Simulation summary

- AgLa5Sn3 (P63/mcm): r²SCAN calculated band gap 0.0 eV
- N3Nb2 (Pnma): HSE06 calculated band gap 0.0 eV
- Al6AsP5 (P-4m2), at the lattice parameters of Ga6P5As: r²SCAN calculated band gap 1.8 eV
- Ag2CdS3SiTe (Cm): HSE06 calculated band gap 1.5 eV
- Cr2NbW (Fm-3m): r²SCAN calculated band gap 0.0 eV
- AgMgSn2Sr (I-4m2), +1.5% axial strain in the [001] direction: r²SCAN calculated band gap 0.0 eV
- BaGe3Pd (I4mm), -1% axial strain in the [110] direction: HISS calculated band gap 0.0 eV
- AgAuO4P2 (Pm), periodic 2/2 multilayer: HSE06+D3 calculated band gap 1.0 eV
- half-Heusler NiSnTi: PBEsol calculated band gap 0.5 eV
- SnGeSeTe (Pmn21): rVV10 calculated band gap 0.4 eV
- Se2TeZn3 (Imm2): LC-ωPBE calculated band gap 6.7 eV
- Au4Cs6KP4Rb (Cm): DD-r2SCANH calculated band gap 1.6 eV
- Cd3SSnTe3 (Pm): HSE06 calculated band gap 0.0 eV
- DyLa2Rb3Se6 (C2/m): HSE06 (remark: 4f levels left out) calculated band gap 2.9 eV
- HfRhSn (F-43m): r²SCAN calculated band gap 0.0 eV
- HfPSbZr (P-3m1): r²SCAN calculated band gap 0.0 eV
- CaFeSi (P4/nmm): HSE06 calculated band gap 0.0 eV
- MgP4 (P41212): HSE06 calculated band gap 2.1 eV
- CaMgGa2 (Pnma): r²SCAN calculated band gap 0.0 eV
- Cu2HgS3SeSi (Cm): HSE06 calculated band gap 1.4 eV
- GeI3 (R-3), at 4 GPa: PBE0 calculated band gap 3.0 eV
- ScSi2Zr2 (P4/mbm): r²SCAN calculated band gap 0.0 eV
- Ba2BiCaO6 (Fm-3m): HSE06 calculated band gap 0.0 eV
- Er2Ti2O7 (Fd-3m): HSE06 (remark: 4f levels left out) calculated band gap 4.5 eV
- LaYO3 (Imma): HSE06 calculated band gap 5.2 eV
- CuInGeS4 (I-4): r²SCAN calculated band gap 1.6 eV
- MgO4W (C2/m): HSE06 calculated band gap 5.9 eV; vs experimental value: MgO4W (wolframite, P2/c): band gap = 4.06 eV (direct, optical absorption)
- BrCl6Nb3S (P3m1): HSE06 calculated band gap 1.7 eV
- Cl6CrIn2Na (P21/c): r2SCAN+U+rVV10 calculated band gap 1.7 eV
- ScAgHfSe4 (Imma): HSE06 calculated band gap 1.1 eV
- wolframite-type ScNbO4 (P2/c), +1% biaxial strain in the (001) plane: r2SCAN0 calculated band gap 6.2 eV; vs experimental value: unstrained ScNbO4 (monoclinic wolframite-type, P2/c): band gap = 4.8 eV (powder, UV-vis diffuse reflectance)
- CoNi12Rh3 (P4/mmm): HSE06 calculated band gap 0.0 eV